compound	space group	system	theory	theoretical band gap [eV]	experimental value
MnWO4	C2/m	-	r²SCAN+U	3.4	-
CeFe3(BO3)4	R32	-	hybrid DFT (HSE06)	2.3	-
BaP	P-62m	-	hybrid DFT (HSE06)	1.3	-
CaSnSe2	R-3m	-	mTASK	2.1	-
Cs4RbNaSb2	P-6m2	-	hybrid DFT (HSE06)	0.6	-
(100) CsSbF4 surface	C2	15.1 Å film	r²SCAN+D3(BJ)-ATM	4.8	-
Pb4SnS3Se2	Imm2	-1% biaxial strain in the (100) plane	HSE12s+SOC	0.2	-
NaCuPO4	P212121	-	hybrid DFT (HSE06)	4.0	-
ordered Hf0.5Ti0.5S2	C2/m	-	LAK	0.7	-
Ba15Zr12Ti4SnO48	R3m	start: r²SCAN	GW (G0W0 from r²SCAN)	4.3	-
Tl2ZnBr3Cl	P21/m	-	r²SCAN+rVV10	3.6	-
Rb2La2PaS6	C2/m	-	hybrid DFT (HSE06)	2.0	-
ZnSnSSe	P6_3mc	-0.5% biaxial strain in the (0001) plane	revM11	5.3	-
Ti2Ru3Bi2	R3m	-	DFT (r2SCAN)	0.5	-
La2Nb2SiO9	C2/m	-	hybrid DFT (HSE06)	0.9	-
CaFeOSe	Pnma	-	DFT (r2SCAN)	1.4	band gap 1.83 eV (orthorhombic layered, corner-shared FeSe2O2 tetrahedra, single crystal, 300 K, single-crystal optical absorption)